Formula  Space group  Case  Theory  Remark  Result  observed
B2OsW2  Pnnm  (010) surface  r2SCAN  -  electron work function 5.1 eV  -
rock salt silver chloride  -  -  PBEsol  -  cell volume per atom 20 A^3/atom  volume 21.33 Å³/atom (diffraction)
HfK2S6U2  C2/m  -  r2SCAN+rVV10  -  average partial charge on potassium by Bader partitioning 0.82 e; average partial charge on uranium by Bader partitioning 1.94 e; average partial charge on hafnium by Bader partitioning 2.19 e; average partial charge on sulfur by Bader partitioning -1.28 e  -
BiCa2O6Sn  R3  -  r2SCAN  metallic, and in good metals electrons carry most of the heat  Pugh ratio (K/G) 2.22; longitudinal speed of sound 5.93 km/s; transverse wave speed c_T 3.15 km/s; mean acoustic wave velocity 3.52 km/s; characteristic Debye temperature Θ 436 K; lower limit of lattice thermal conductivity 1.2 W m⁻¹ K⁻¹  -